crystal  symmetry  system  theory  remark  result  expt.
gray antimony (Sb)  -  (11-20) slab, 17.3 Å thick  PBEsol  -  mean NN distance 2.856 Å; vertical distance between the film's topmost and bottommost nuclei 14.73 Å; minimum interatomic distance 2.800 Å  -
cristobalite-type BAsO4  I-4  -  PBEsol  -  density 3.569 g/cm³; mean NN distance 1.515 Å; lattice parameter a 4.522 Å; cell length c 6.814 Å; ⟨d⟩ from the As site to its 4 NNs 1.721 Å  density 3.64 g/cm³ (tetragonal, 298 K), a = 4.466, c = 6.814 Å (diffraction)
ordered Mg0.25Zn0.75Te  P-43m, no. 215  -  PET-OMAD-S (machine-learned potential)  -  atomic volume 29 A^3/atom  -
ordered KMg0.5Zn0.5F3  Fm-3m, no. 225  -  LDA  doubtful  direction-averaged hole mass mh (harmonic mean) 4.511 m_0  -
Be3As2 (beryllium arsenide)  Pn-3m, no. 224  -  HSE06  -  computed band gap 0.6 eV  -
InWO3F3  R3  -  G0W0 from r2SCAN, before the exciton  -  computed G0W0 band gap without excitonic effects 6.55 eV  -
alpha-calcium difluoride  -  +1% uniaxial strain parallel to [001]  r2SCAN  -  total energy per atom referenced to zero strain 0.157 meV atom⁻¹; stress along the uniaxial loading direction (positive for tension) 1.499 GPa  -
TlLu(CO3)2  C2/c  -  PBE0  -  atomic volume 13 A^3/atom  -
Cs2F5HV2  P4/mmm, no. 123  -  r2SCAN+U  -  computed minimum direct energy gap 3.39 eV  -
In2N4ScY  P4mm, no. 99  -  PBEsol  -  average electron effective mass 0.28 m_0  -
CuKNd2Se4  Cmcm, no. 63  -  PBE  4f moments left out  net spin moment 0.0 μB/atom  -
Fe2O3 (diiron trioxide)  C2/m, no. 12  -  r2SCAN+U+rVV10  -  spin rotation per unit length along the spiral propagation direction 199 ° per nm; pitch length of the magnetic spiral 18 Å; angular deviation δθ from collinearity for the nearest twisted spin pair in the magnetic spiral 61 °  -
bcc columbium  -  -  LDA  -  N(E) within ~0.2 eV of EF 1.440 states/eV per atom; Fermi-surface average of vF 5.868 10⁵ m/s  -
SrCdBi2  I4/mmm  -  r2SCAN+rVV10  -  atomic volume 31 A^3/atom  -
antifluorite dilithium sulfide  Fm-3m, no. 225  -  PBE  -  direction-averaged hole mass mh (harmonic mean) 0.719 m_0  -
AlBP2  P3m1, no. 156  -1.5% uniaxial strain parallel to [1-100]  PET-OMat-S (machine-learned potential)  -  total energy per atom referenced to zero strain 1.762 meV atom⁻¹; stress along the uniaxial loading direction (positive for tension) -2.380 GPa  -